DFT results

- TiN: derived from r²SCAN and from the RPA on formation and cohesion (on PBEsol's orbitals) formation energy difference (RPA − DFT) 0.20 eV atom⁻¹
- rock-salt MgS (Fm-3m): DFT-PBE K0 75 GPa; vs measured: bulk modulus 78.9 GPa
- AlCu (P63/mmc): MACE-MPA-0 (machine-learned potential) K0 120 GPa
- TmZn2 (Imma): r²SCAN, quasi-harmonic to first order r2SCAN-calculated average linear thermal expansivity at T = 300 K 14.7 ppm/K, mean linear CTE (300–1000 K, r2SCAN) 15.1 ppm/K, average Grüneisen parameter at 300 K (r2SCAN) 1.60, constant-volume thermal pressure coefficient at 300 K from the r2SCAN functional 3.44 MPa/K
- AgCdGaTe3 (Cm): HSE06 with spin-orbit coupling proportion of conduction band edge spin polarization along one axis, HSE06 hybrid functional 58 %, HSE06 spin-splitting energy ΔE at the CBM 2 meV, HSE06 band gap including spin-orbit coupling 0.69 eV, HSE06 VB-edge uniaxial spin fraction 66 %, HSE06 spin splitting at the valence band maximum 9 meV, HSE06 conduction-band-edge Rashba constant 0.34 eV Å
- CsPaO3 (Cmcm): r²SCAN+rVV10 computed energy band gap 3.24 eV
- ZnP2S3 (P3): r²SCAN+rVV10 computed Kane energy at the minimum direct band gap 0.01 eV
- AlB2-type ZrB2, 5 GPa: DFT-PBEsol phonon contribution to the basal-plane electrical resistivity at 300 K 4.168 μΩ-cm, ρc (phonon-limited, 300 K) 5.242 μΩ-cm, λe-ph 0.111, electron mean free path at 300 K 54.23 nm; vs measured: ZrB2 (AlB2 type, P6/mmm) at ambient pressure: resistivity 9.2 μΩ cm (293 K); ZrB2 (AlB2-type hexagonal, P6/mmm) at ambient pressure: resistivity 10 μΩ cm (ceramic, 300 K, four-probe ac resistivity)
- ZrOsP (P-62m): DFT-PBEsol ρ(300 K) for 8 nm × 8 nm wire 80.2 μΩ-cm
- IF3 (Pnma): hybrid DFT (HSE06) computed energy band gap 3.58 eV
- TaWN (P3m1): DFT-PBEsol intrinsic resistivity at 300 K 35.4 μΩ-cm
- BaZn2Sb2 (Pnma), spin polarization neglected: DFT (r2SCAN) computed lowest direct bandgap 0.10 eV
- BaNi2Ge (Pmmn): DFT (r2SCAN) ρ 6.64 g cm⁻³, energy relative to competing phases 19 meV per atom, cohesive energy Ec 4.20 eV atom⁻¹, total density of states (TDOS) at EF 0.48 per eV per atom
- ZnO, -2.4% isotropic strain within the (0001) plane: GW (G0W0@PBE) computed energy band gap 1.94 eV; vs measured: unstrained ZnO (wurtzite, P63mc): band gap 3.44 eV (single crystal, 10 K, photoluminescence)
- CuCoF6 (C2/m): r²SCAN+U ρ 4.05 g cm⁻³, energy relative to competing phases 11 meV per atom
- Li4Sn (R-3m), element: Li: DFT (r2SCAN) mean binding energy of lithium in the interstices -0.06 eV atom⁻¹, average Li insertion potential vs. Li metal -0.06 V, relative volume change on filling with lithium 44.8 %, lithium uptake in atoms per formula unit 2, energy above the convex hull of competing phases when fully loaded with lithium 38 meV per atom
- CoInO3 (Pnma): DFT-PBE G-modulus 90 GPa, Young's modulus 235 GPa
- Ta3NbRu4Sb4 (P-43m): PET-OMAD-S (machine-learned potential) K0 185 GPa
- AgTaSe3 (Cmcm): r²SCAN+rVV10 ΔHf -0.61 eV atom⁻¹
- zinc-blende ZnS: TPSS electron effective mass 0.18 m_e; vs measured: electron mass 0.34 m_e (cubic)
- YOI (P4/nmm): vdW-DF-C09 cell volume per atom 22.9 Å3/atom
- MgGaAl (I41/amd): DFT (r2SCAN) spectral width of the hyperbolic region 0.00 eV, chroma C* 2, lightness L* 93, a* 1, b* -2, minimum plasma frequency over polarization directions 8.34 eV
- CaNi2As2 (103) (I4/mmm), spin polarization neglected: r²SCAN+rVV10 γ_surf 0.87 J m-2
- AgGaSeTe (Cc), -2.4% biaxial strain in the (001) plane: HSE06@PBE computed direct band gap 1.197 eV
- InAlO3 (R3m), -1.2% isotropic strain within the (0001) plane: PW91 cell volume per atom 11.2 Å3/atom
- wurtzite BP (P63mc), 2 GPa: WC harmonic average of the effective mass of holes over crystal directions 0.366 m_e
- SnSe (Pmn21): DFT (r2SCAN) cell volume per atom 29.6 Å3/atom; vs measured: SnSe (Fm-3m): volume 27.27 Å³/atom (diffraction)
- LiZrRhSn (F-43m): DFT (r2SCAN) cell volume per atom 16.7 Å3/atom
- ilmenite NaSbO3 (R-3): DFT-PBE ΔHf -1.59 eV atom⁻¹
- defect chalcopyrite CdIn2Te4 (I-4): DFT (r2SCAN) ρ 5.56 g cm⁻³, energy relative to competing phases -18 meV per atom, cohesive energy Ec 2.65 eV atom⁻¹; vs measured: density 5.9 g/cm³ (defect chalcopyrite)
- BaSrTi2O6 (P4/mmm), Vac_{Ti}[0], 30 atoms per supercell: DFT-PBE computed widest band gap in the vicinity of the Fermi level 1.692 eV, computed HOMO-LUMO gap 0.000 eV; vs measured: Ba0.5Sr0.5TiO3 (alloy, Pm-3m): optical gap 3.2 eV (film, spin-coated at 8000 rpm on Si(100), annealed 850 C, reflectance Tauc plot)
- AgAuS (C2/m): DFT (r2SCAN) net magnetization 0.00 μ_B/atom